Q: What does r2SCAN+rVV10 give for MgSn2Br4Cl2 (space group C2/m)?
A: The volume per atom is 30 Å^3/atom.

Q: What does r2SCAN give for TiSiC2 (space group P3m1) (+1.5% uniaxial strain along [11-20])?
A: The volume per atom is 12 Å^3/atom.

Q: What does PBEsol give for TiP (space group Fm-3m)?
A: The volume per atom is 15 Å^3/atom.

Task: estimate the r2SCAN result for SnSi3 (space group P3m1) ((0001) biaxial strain, ε = -1%).
Answer: volume per atom 23 Å^3/atom

Task: estimate the PET-OMat-S (machine-learned potential) result for BaS3 (space group P-421m) ((110) biaxial strain, ε = -1%).
Answer: volume per atom 25 Å^3/atom
Measurements on unstrained BaS3 (P21212) find a volume of 24.16 Å³/atom (diffraction).

Task: estimate the r2SCAN+D4 result for LiPO3 (space group Pbcm).
Answer: volume per atom 11 Å^3/atom
Experimentally, LiPO3 (P21/c) has a volume of 11.91 Å³/atom (diffraction).

Q: What does GFN1-xTB (tight binding) give for fluorite-type CoSi2 (P = 4 GPa)?
A: The volume per atom is 13 Å^3/atom.
In experiments on CoSi2 (Fm-3m) at ambient pressure, the volume is 12.87 Å³/atom (diffraction).

Task: estimate the r2SCAN result for Ba2MgF6 (space group I4/mmm).
Answer: volume per atom 15 Å^3/atom